Simulation summary

AsSBr [P2<sub>1</sub>/m, no. 11]; MACE-MPA-0+D3(BJ) (machine-learned potential); lowest optical phonon at the zone centre (negative if imaginary): 20.09 cm⁻¹
BaGeF<sub>6</sub> [R-3m, no. 166], p-type conduction; HSE06 with spin–orbit coupling; Seebeck coefficient at 600 K (doping 1e+18 per cm³): 746 μV/K; Seebeck coefficient at 600 K (doping 1e+19 per cm³): 548 μV/K; Seebeck coefficient at 600 K (doping 1e+20 per cm³): 351 μV/K; Seebeck coefficient at 600 K (doping 1e+21 per cm³): 164 μV/K
orthorhombic WO<sub>3</sub> [Pbcn, no. 60], copper interstitial defect (Cu<sub>i</sub>); r2SCAN with HSE06 band edges (remark: further charges may be stable); transition level above valence band (+3/+2): 0.76 eV; transition level below conduction band (+3/+2): 2.12 eV; transition level above valence band (+2/+1): 2.32 eV; transition level above valence band (+1/0): 2.88 eV; transition level below conduction band (+1/0): 0.00 eV
Ca2PdO4 [Pbam]; r²SCAN (remark: without LO-TO splitting); top optical phonon: 594 cm-1
GeMo<sub>2</sub>O<sub>6</sub> [Pnnm, no. 58]; r2SCAN+U; largest atomic moment: 1.04 μB; magnetisation: 0.00 T; lead of parallel spins over the best other order: -44.8 meV per magnetic atom
inverse Heusler Fe<sub>2</sub>CoSi [F-43m, no. 216], biaxial ε<sub>∥</sub> = +3%, (001) plane; vdW-DF2; density of states within about 0.2 eV of the Fermi level: 0.360 states/eV per atom; mean Fermi velocity: 4.365 10⁵ m/s; spin polarisation near the Fermi level: 35.17 %; largest spin moment on one atom: 2.583 μB
LuBiO<sub>3</sub> [R3c, no. 161], p-type conduction; r2SCAN with spin–orbit coupling; Seebeck coefficient at 600 K (doping 1e+18 per cm³): 846 μV/K; Seebeck coefficient at 600 K (doping 1e+19 per cm³): 648 μV/K; Seebeck coefficient at 600 K (doping 1e+20 per cm³): 449 μV/K; Seebeck coefficient at 600 K (doping 1e+21 per cm³): 250 μV/K
Pt<sub>3</sub>NiAl<sub>4</sub> [P4/mmm, no. 123], substitutional silver on the platinum site (Ag<sub>Pt</sub>) (14-fold site), 1-in-12 replacement; r2SCAN+rVV10; density of states within about 0.4 eV of the Fermi level: 0.337 states/eV per atom
Ra4YbMn3O12 [R-3m]; r2SCAN+U; volume: 14 Å³/atom
hexagonal LiO [P63/mmc], Na substituting for Li (site 1 of 2), 1 in 36; HSE; computed widest gap near the Fermi level: 4.637 eV; computed gap between filled and empty levels: 4.637 eV; vs experimental value: undoped LiO (P63/mmc): optical gap 3.0 eV (powder, 295 K, UV/Vis diffuse reflectance)
Zr<sub>3</sub>S<sub>2</sub>Se<sub>3</sub>Te [Cm, no. 8], isolated sheet, 1-layer; r2SCAN+D3(BJ); energy of formation: -1.5 eV/atom
NpP2BrO8 [P-1]; r²SCAN; energy of formation: -2.3 eV/atom
La<sub>4</sub>O<sub>4</sub>Se<sub>2</sub>S [Amm2, no. 38]; r²SCAN; rms displacement at 298 K (Se, a): 0.141 Å; rms displacement at 298 K (Se, b): 0.089 Å; rms displacement at 298 K (Se, c): 0.093 Å; rms displacement at 298 K (S, a): 0.121 Å; rms displacement at 298 K (S, b): 0.110 Å; rms displacement at 298 K (S, c): 0.101 Å
TaMo<sub>3</sub>Ga<sub>2</sub>C<sub>2</sub> [P3m1, no. 156]; r²SCAN; net moment: 0.0 μB/atom
BaLa2CoS5 [I4/mcm]; r²SCAN; bulk modulus: 63 GPa
Y<sub>6</sub>TeO<sub>12</sub> [R-3, no. 148], substitutional antimony on the tellurium site (Sb<sub>Te</sub>); DD-RSH-CAM (remark: further charges may be stable); transition level above valence band (0/-1): 1.65 eV; transition level below conduction band (0/-1): 4.62 eV